Computed values

PET-OMAD-S (machine-learned potential) gives Ca3Sn2PbTe6 (calcium tin lead telluride) [No. 12] ((001) biaxial strain, ε_∥ = +1%, ε_⊥ = 0) an energy relative to the unstrained cell of 1.946 meV/atom and a mean in-plane stress, positive in tension of 0.961 GPa.

HSE gives NiTa2O6 [C2/m] a volume of 12.1 Å³ per atom. Measurements on NiTa2O6 (P42/mnm) find a volume of 11.33 Å³/atom (diffraction).

r²SCAN predicts that HfNiAs2 (hafnium nickel arsenide) [No. 129] has a theoretical band gap of 0.00 eV.

GGA-PBEsol predicts that NaTlCu2Te2 (sodium thallium copper telluride) [No. 164] has a volume of 25.1 Å³ per atom.

r²SCAN gives Ru2CoNi2Al3 [R3m] (remark: without LO-TO splitting) a highest zone-center phonon of 350 cm⁻¹.

r²SCAN+rVV10 predicts that Rb3PrTb2Se6 (rubidium praseodymium terbium selenide) [No. 12] (remark: 4f levels left out) has a theoretical least direct gap of 2.61 eV.

r²SCAN predicts that Sc4NSe2S [No. 10] has a reflectance (450 nm) of 25 %, a reflectance (550 nm) of 29 %, a reflectance (633 nm) of 36 % and a reflectance (650 nm) of 38 %.

r²SCAN shifted to the HSE06 gap + spin-orbit coupling predicts that K2PbZrTe4 (potassium lead zirconium telluride) [No. 10] has a refractive index at 589 nm (at 4° from a) of 2.52, a refractive index at 589 nm (along b) of 3.14 and a refractive index at 589 nm (nearly perpendicular to the ab plane) of 3.14.

r²SCAN+U+rVV10 predicts that Cr(HSeO3)(SeO3)·2H2O [Pc] has an electrons per atom (filled shells, Cr 3d) of 4.0, a band centre from the valence band top (filled shells, Cr 3d) of -2.30 eV, an electrons per atom (filled shells, H 1s) of 0.4, a band centre from the valence band top (filled shells, H 1s) of -7.84 eV, an electrons per atom (filled shells, Se 4p) of 2.1 and a band centre from the valence band top (filled shells, Se 4p) of -5.47 eV.

r²SCAN predicts that LiMnSnS4 (lithium manganese tin sulfide) [No. 74] has an energy above hull of 4 meV/atom, a cohesive energy of 3.73 eV/atom, a density of 3.63 g/cm³ and a formation energy with spin-orbit coupling of -0.885 eV/atom.

PBEsol+DMFT gives Co3CuO (cobalt copper oxide) [No. 221] a theoretical band gap of 0.00 eV.

r²SCAN gives MoPt3Zn2 intermetallic [No. 123] (remark: metallic, and in good metals electrons carry most of the heat) a bulk over shear modulus of 2.37, a longitudinal sound speed of 4.72 km/s, a transverse sound speed of 2.45 km/s, a mean sound speed of 2.74 km/s, a Debye temperature of 335 K and a minimum lattice thermal conductivity of 0.90 W/(m K).

r²SCAN gives SrCo3Ga2 [P6/mmm] a nearest neighbours (Co–Ga) of 2.46 Å and a nearest neighbours (Sr–Ga) of 3.14 Å.

r²SCAN+rVV10 with HSE06 band edges predicts that Mg substituting for Sn (Mg_{Sn}) in tin(II) oxide [No. 31] (growth conditions most conducive to defect formation) has a formation energy with Fermi level in mid gap of 1.33 eV.

r²SCAN with HSE06 band edges gives Li substituting for Zn (Li_{Zn}) in melilite-type Ba2ZnGe2O7 a zero phonon line (electron capture at charge 0) of 3.89 eV, a relaxation energy (electron capture at charge 0) of 1.41 eV, a mean phonon energy (electron capture at charge 0) of 52 meV, a lower bound on the Huang Rhys factor (electron capture at charge 0) of 27.1, a classical barrier to nonradiative capture (electron capture at charge 0) of 1.09 eV and an emission peak if radiative (electron capture at charge 0) of 2.48 eV.

r²SCAN+U gives Li3Cu4FeO8 (lithium copper iron oxide) [No. 12] a formation energy of -1.32 eV per atom.

r²SCAN + spin-orbit coupling gives stannic sulfide [No. 166] a undoped Seebeck coefficient (900 K) of -587 μV/K.

HSE gives CaAg2SnS4 (calcium silver tin sulfide) [No. 111] a theoretical least direct gap of 1.85 eV.

r²SCAN predicts that SrCaSn2O6 [Pmn21] (at 300 K) has a cubic forces at classical thermal displacements percent of harmonic of 15, a four phonon percent of heat carrying phonons scattering of 11 and a tunnelling percent of conductivity of 11.

r²SCAN gives AgMoO2(AsO4) [No. 19] an electron effective mass of 2.10 electron masses.

r²SCAN+U shifted to the HSE06 gap gives V3OF5 [No. 12] a theoretical onset above band gap of 0.00 eV, an onset of direct absorption at 10 per μm of 0.49 eV, a direct absorption at 589 nm of 0.31 per μm and an efficiency of an ideal solar cell 0.5 μm thick by direct absorption of 10.5 %.

a test of r²SCAN+U's magnetic order (no splitting calculated) predicts that alluaudite Na2MnFe2(PO4)3 (remark: not an altermagnet) has a mean altermagnetic splitting in HSE06 of 0.000 eV.

GGA-PBEsol predicts that Mn3Fe2NiAl6 intermetallic [No. 65] has a bulk modulus of 167 GPa.

PBEsol+DMFT at 600 K with U = 5.2 eV and a fixed double counting gives Cr2Zn [P-3m1] (u: 5.2, double counting: fixed, kelvin: 600) a magnetic ions' share of the states at the poorer edge of the gap by DMFT, taken as 0 if there is no gap or a wide band sets it of 0.00 %.

r²SCAN+rVV10 predicts that Ca2LaInN (calcium lanthanum indium nitride) [No. 123] has a hydrostatic bulk modulus of 59.2 GPa.

PBEsol+DMFT gives Fe2Pd7 intermetallic [No. 162] a largest lasting moment of a d shell in the paramagnet of 2.959 μB and a largest instantaneous moment of a d shell of 3.074 μB.

r²SCAN predicts that Y3NiPdCuAl3 [No. 174] (remark: metallic, and in good metals electrons carry most of the heat) has an electronic thermal conductivity by Wiedemann Franz at 300 K of 22 W/(m K), a bulk over shear modulus of 2.33, a longitudinal sound speed of 5.16 km/s, a transverse sound speed of 2.70 km/s, a mean sound speed of 3.02 km/s, a Debye temperature of 336 K and a minimum lattice thermal conductivity of 0.82 W/(m K).

LDA gives Sb substituting for Se (Sb_{Se}) (next to 4 Zn) in ordered Cd0.25Zn0.75Se [No. 115] (1/16 substitution) (remark: doubtful: it includes the strain energy of another functional's geometry) a substitution energy of 2.36 eV.

HSE predicts that Gd2MgHfO6 (gadolinium magnesium hafnium oxide) [No. 11] has a theoretical band gap of 6.07 eV.

r²SCAN+rVV10 predicts that FeIn2Te4 (iron indium telluride) [No. 121] has a field gradient Vzz (Fe) of 15.1 ×10²¹ V/m², a field gradient's asymmetry (Fe) of 0.01, a field gradient Vzz (In) of -1.85 ×10²¹ V/m², a field gradient's asymmetry (In) of 0.02, a quadrupole coupling size (In) of 34.6 MHz and a highest NQR line (In) of 5.77 MHz.

r²SCAN with HSE06 band edges gives Si substituting for Al (Si_{Al}) in ordered Ga0.5Al0.5N [No. 26] a transition level above valence band (+1/0) of 4.33 eV and a transition level below conduction band (+1/0) of 0.04 eV.

r²SCAN gives Cd5HgSSe5 [No. 146] a lattice constant a of 7.471 Å, a lattice constant c of 21.12 Å, a density of 5.805 g/cm³ and a mean distance to the nearest neighbour of 2.611 Å.